## La5PdRu2 (I4/mcm, tetragonal)
r2SCAN meta-GGA results
remark: elastically unstable
density: 7.72 g/cm³

## Ge3Ni2 (Pnma, orthorhombic)
r2SCAN meta-GGA results
interband ε2 (0.5 eV): 73
interband ε2 (0.75 eV): 50
interband ε2 (1 eV): 46
interband ε2 (1.25 eV): 34
interband ε2 (1.5 eV): 32
interband ε2 (2 eV): 25

## C3H6NO5PZn (P21/c, monoclinic)
HSE06 hybrid DFT results
computed band gap: 6.58 eV

## PdPt2Sn4 (R-3m, rhombohedral)
r2SCAN meta-GGA results
phonon energy below which half of the resistivity at 77 K lies: 8.1 meV

## LiSbSr (Pnma, orthorhombic)
HSE06 with spin–orbit coupling results
undoped carriers of each sign (600 K): 1.4e+15 per cm³
undoped carriers of each sign (900 K): 8.2e+16 per cm³

## Ca4PdAg (P4/mcc)
r2SCAN meta-GGA results
computed band gap: 0.00 eV

## 1T-platinum disulfide, +1.5% equibiaxial strain in (10-10)
optB88-vdW results
computed smallest direct gap: 0.754 eV

## NiP2W (P63/mmc, hexagonal)
r2SCAN meta-GGA results
reflectance (450 nm): 50 %
reflectance (550 nm): 46 %
reflectance (633 nm): 46 %
reflectance (650 nm): 46 %

## CaLaNbO6Zn (P1, triclinic)
GGA-PBEsol results
remark: without LO-TO splitting
highest zone-center phonon frequency: 755 cm⁻¹

## Cs2K2B10O17 (C2/c)
r2SCAN meta-GGA results
quadrupole coupling size (K): 4.40 MHz
highest NQR line (K): 2.53 MHz

## CuSi2P3 (Cc)
r2SCAN meta-GGA results
formation energy: -0.28 eV per atom

## Zr3CoNiCuAl3 (P-6)
r2SCAN meta-GGA results
log moment slope with log volume: 13.6
hydrostatic bulk modulus: 138 GPa

## AgOSeY (P4/nmm, tetragonal)
r2SCAN meta-GGA results
mean longitudinal polar phonon: 29 meV

## huntite-type lanthanum iron borate
r2SCAN+U results
rms displacement at 298 K (O, c): 0.100 Å
rms displacement at 298 K (O, perpendicular to c): 0.085 Å

## Ca2LaNbO6 (Pc, monoclinic)
r2SCAN meta-GGA results
electrons per atom (filled shells, La 5d): 1.2
band centre from the valence band top (filled shells, La 5d): -2.20 eV
electrons per atom (filled shells, La 4f): 0.2
band centre from the valence band top (filled shells, La 4f): -1.26 eV
electrons per atom (filled shells, Nb 4d): 2.5
band centre from the valence band top (filled shells, Nb 4d): -3.18 eV

## H4N2O2S (Fdd2, orthorhombic)
r2SCAN+rVV10 results
electron density of states mass: 0.53 m_e
effective density of conduction states at 300 K: 9.6e+18 per cm³
distance to the next conduction band: 1.36 eV
hole mass: 4.5 m_e
hole density of states mass: 9.1 m_e
effective density of valence states at 300 K: 6.9e+20 per cm³

## Cd3Cl2IN (Pm, monoclinic)
vdW-DF3-opt2 results
remark: doubtful
hole mass (harmonic mean over directions): 0.376 m_e

## Fe2Pd8In (C2/m)
r2SCAN meta-GGA results
log moment slope with log volume: 0.23
hydrostatic bulk modulus: 168 GPa

## P42/n Ag4SiO4(111) on P-3m1 SrMg2N2(10-11)
r2SCAN+rVV10 with HSE06 band edges results
valence offset (film less substrate): -0.43 eV
conduction offset (film less substrate): -1.58 eV

## Pm-3m Ti3AlC(100) deposited on I4/m Ta4N5(001)
r2SCAN+rVV10 results
work of separation: 4.60 J/m²
shortest distance across: 2.02 Å
contact potential: 1.54 eV

## In2GaAlN4 (P-42m), Sn substituting for Ga, 1 in 4
HSE06 hybrid DFT results
computed widest gap near the Fermi level: 1.499 eV
computed gap between filled and empty levels: 0.000 eV

## S2TeZn3 (Cc, monoclinic), conduction-band electrons
r2SCAN with spin–orbit coupling results
Seebeck coefficient at 600 K (doping 1e+18 per cm³): -355 μV/K
Seebeck coefficient at 600 K (doping 1e+19 per cm³): -172 μV/K
Seebeck coefficient at 600 K (doping 1e+20 per cm³): -54 μV/K

## Mg2Pt9Zr (P4/mmm, tetragonal), Zn atom occupying a Pt lattice site (ZnPt) (site 1 of 4), 1 out of 18
HSE06 hybrid DFT results
density of states within about 0.4 eV of the Fermi level: 0.468 states/eV per atom

## PdPtRh2 (P4mm, tetragonal)
r2SCAN meta-GGA results
interband ε2 (0.5 eV): 239
interband ε2 (0.75 eV): 140
interband ε2 (1 eV): 70
interband ε2 (1.25 eV): 45
interband ε2 (1.5 eV): 37
interband ε2 (2 eV): 26

## P4SiSnZn2 (I-4, tetragonal)
r2SCAN meta-GGA results
largest Pockels coefficient: 2.73 pm/V
largest n3r: 86.1 pm/V
largest n3r over the permittivity along the field: 7.10 pm/V

## AgCs2Sb (Cmcm, orthorhombic)
Hartree-Fock results
elastic Debye temperature: 95.31 K

## cadmium telluride (CdTe), +4.5% [110] uniaxial strain
r2SCAN+D4 results
volume: 35.2 Å³ per atom
lab value: unstrained CdTe (F-43m): volume = 34.01 Å³/atom (diffraction)

## CaEu2N4U (I4/mmm, tetragonal)
HSE06 hybrid DFT results
computed gap of one spin: 2.19 eV

## selenium disulfide (SeS2) (C2, monoclinic)
r2SCAN+rVV10 results
field gradient Vzz (Se): -66.4 ×10²¹ V/m²
field gradient's asymmetry (Se): 0.34
field gradient Vzz (S): -26.4 ×10²¹ V/m²
field gradient's asymmetry (S): 0.50
quadrupole coupling size (S): 44.3 MHz
highest NQR line (S): 23.1 MHz

## Fm-3m La(111) on P63/mcm Zr5Si3(10-11)
r2SCAN+rVV10 results
work of separation: 2.48 J/m²
shortest distance across: 2.94 Å
contact potential: -0.126 eV

## FeKP (P4/nmm, tetragonal)
HSE06 hybrid DFT results
computed band gap: 0.00 eV

## BaScCuTe3 (P21/m), (110) surface, 7.6 Å film
AM05 results
surface electron affinity: 2.91 eV